With DFT (LDA), we obtain for monoclinic bromine (P2$_{1}$/c, monoclinic) a lowest optical phonon at the zone centre (negative if imaginary) of -41.44 cm⁻¹.
With r2SCAN with spin–orbit coupling, we obtain for C12H13CdCl2N5 (P-1) a valence spin splitting of 0.00 meV, a valence spin splitting coefficient α of 0.00 eV Å, a conduction spin splitting of 0.00 meV and a conduction spin splitting coefficient α of 0.00 eV Å.
Calculations on monoclinic YAlSe$_{3}$ (Pm, monoclinic) with r2SCAN+rVV10 yield a nearest neighbours (Al–Se) of 2.31 Å and a nearest neighbours (Y–Se) of 2.79 Å.
Calculations on tetragonal V$_{2}$CrRh (P4/mmm, tetragonal) with DFT (r2SCAN) yield a states at the Fermi level per eV per atom of its element (V 3d) of 0.88, a states at the Fermi level per eV per atom of its element (Cr 3d) of 0.24 and a states at the Fermi level per eV per atom of its element (Rh 4d) of 0.43.
Calculations on monoclinic TaNbSiTe$_{4}$ (P2$_{1}$, monoclinic) with r2SCAN+rVV10 yield a net moment of 0.00 μB/atom.
With DFT (r2SCAN), we obtain for LaMg3In2 (Immm) a states at the Fermi level per eV per atom of its element (La 5d) of 0.49, a states at the Fermi level per eV per atom of its element (La 4f) of 0.061, a states at the Fermi level per eV per atom of its element (In 5s) of 0.020 and a states at the Fermi level per eV per atom of its element (In 5p) of 0.23.
With hybrid DFT (HSE06), we obtain for S at the Al position (S$_{Al}$) in amorphous Al$_{2}$O$_{3}$ (remark: this method missed its lab check; a learned potential made the glass; only 3 of 6 sites gave a value; often inside a band) a standard deviation over sites of the vertical level above valence band (charge +1 to +2) of 0.08 eV.
Calculations on BiGa2AlO6 (C2/c) with DFT (r2SCAN) yield a mean electron mass of 1.20 m_e.
With DFT (r2SCAN), we obtain for monoclinic LaY$_{2}$ (C2/m, monoclinic) an energy of formation of 0.03 eV/atom.
With r2SCAN+U shifted to the HSE06 gap, we obtain for trigonal RaFeTeO$_{6}$ (P312, trigonal) a refractive index at 589 nm (across c) of 2.06 and a refractive index at 589 nm (along c) of 2.02.
Calculations on orthorhombic CuInHfSe$_{2}$S (Cmcm, orthorhombic) with r2SCAN shifted to the HSE06 gap yield a refractive index at 589 nm (along a) of 3.65, a refractive index at 589 nm (along b) of 3.53 and a refractive index at 589 nm (along c) of 4.09.
With DFT (r2SCAN), we obtain for orthorhombic Hf$_{6}$WZn$_{5}$ (Cmmm, orthorhombic) a permittivity at 633 nm (ε1) of 7.4 and a permittivity at 633 nm (ε2) of 25.
With SevenNet-0 (machine-learned potential), we obtain for monoclinic KLiZnTe$_{2}$ (C2/m, monoclinic) (remark: without LO-TO splitting) a top optical phonon of 273 cm-1.
Calculations on Dy2Be2GeO7 (P-421m) with DFT (r2SCAN) (remark: signs depend on the cell's orientation) yield a piezoelectric strain coefficient (d14) of 3.3 pC/N and a piezoelectric strain coefficient (d36) of 2.0 pC/N.
Calculations on UTiNb2O10 (Fddd) with DFT (r2SCAN) yield a volume of 13.6 Å³/atom. In experiments on it, the volume is 13.14 Å³/atom (diffraction).
Calculations on Ta4Nb2C5 (C2/m) with r2SCAN+DMFT at 600 K with a fixed double counting, paramagnetic yield a paramagnet's gap by DMFT of 0.0 eV, a mass enhancement by DMFT of 1.03 and an instantaneous local moment by DMFT of 1.649 μB.
With DFT (r2SCAN), we obtain for monoclinic Pb$_{2}$Ge(SeO$_{3}$)$_{4}$ (P2$_{1}$/c, monoclinic) an energy above hull of 0.0 meV/atom, a cohesive energy of 3.95 eV/atom, a density of 5.92 g/cm³ and a formation energy with spin-orbit coupling of -1.089 eV/atom. Measurements on Pb2Ge(SeO3)4 (monoclinic) find a density of 6.036 g/cm³ (single crystal, calculated from X-ray cell).
With DFT (r2SCAN), we obtain for cubic NiZn$_{3}$ (Pm$\bar{3}$m, cubic) an interband ε2 (3 eV) of 20 and an interband ε2 (5 eV) of 8.0.
With HSE06+D3, we obtain for rhombohedral Cu$_{2}$TeBr$_{6}$ (R$\bar{3}$, rhombohedral) a volume of 29.7 Å³/atom.
Calculations on CaLaCrMoO6 (Pc) with r2SCAN+U yield an energy above hull of 19 meV/atom and a density of 5.87 g/cm³.
Calculations on the (114) face of tetragonal Hf$_{2}$Pt$_{3}$ (I4/mmm, tetragonal) with DFT (r2SCAN) yield a work function of 4.00 eV.
Calculations on trigonal B$_{8}$N$_{3}$As$_{4}$Sb (P3m1, trigonal) with DFT-PBEsol yield a volume of 11.3 Å³/atom.
Calculations on monoclinic Ca$_{2}$Pt$_{2}$InGe$_{3}$ (Cm, monoclinic) with DFT (r2SCAN) yield a bulk modulus of 68 GPa.
With DFT (r2SCAN), we obtain for MoSi2-type Zr2Pd (I4/mmm) (spin-orbit: if heavy) a resistivity at 300 K of a square wire 8 nm wide in r2SCAN, with any correction for spin-orbit coupling of 35.9 μΩ cm.
With DFT (r2SCAN), we obtain for tetragonal Sr$_{2}$IrAu$_{3}$Ge$_{4}$ (P$\bar{4}$m2, tetragonal) a states at the Fermi level of 0.48 per eV per atom.
Calculations on La6RuRh2Pd (R3) with DFT (r2SCAN) yield a states at the Fermi level of 0.53 per eV per atom.
With DFT (r2SCAN), we obtain for BaRh3Si2 (Imma) a mean Bader charge (Ba) of 1.22 e, a mean Bader charge (Rh) of -0.76 e and a mean Bader charge (Si) of 0.53 e.
With r2SCAN+rVV10, we obtain for MgNi2Bi4 (Cmcm) an interband ε2 (0.5 eV) of 59, an interband ε2 (0.75 eV) of 37, an interband ε2 (1 eV) of 27, an interband ε2 (1.25 eV) of 24, an interband ε2 (1.5 eV) of 25 and an interband ε2 (2 eV) of 19.
Calculations on BaInSiH (P3m1) with DFT (r2SCAN) yield an electron mass (in the ab plane) of 0.25 m_e and an electron mass (along c) of 0.62 m_e.
With r2SCAN with spin–orbit coupling, we obtain for AgAuP3 (C2/m) (remark: The undoped crystal's own electrons and holes change the coefficient by 10 μV/K or more up to 10¹⁸ per cm³ at 300 K, up to 10¹⁹ at 600 K and up to 10²⁰ at 900 K, and the second set's often at heavier doping and lower temperature too. Those values, of which some even have their sign reversed, hang on the gap, and on giving electrons and holes the same relaxation time. r2SCAN usually makes a gap too narrow. HSE06 gives these bands a gap of 0.56 eV) a undoped Seebeck coefficient (third, 300 K) of 237 μV/K, a undoped Seebeck coefficient (third, 600 K) of 102 μV/K and a undoped Seebeck coefficient (third, 900 K) of 28 μV/K.
Calculations on tetragonal Ca$_{4}$Cd (I4/m, tetragonal) with DFT (LDA) (remark: without LO-TO splitting) yield a top optical phonon of 176 cm-1.
Calculations on triclinic CdICl$_{2}$ (P$\bar{1}$, triclinic) with r2SCAN+rVV10 yield a mean electron mass of 0.64 m_e.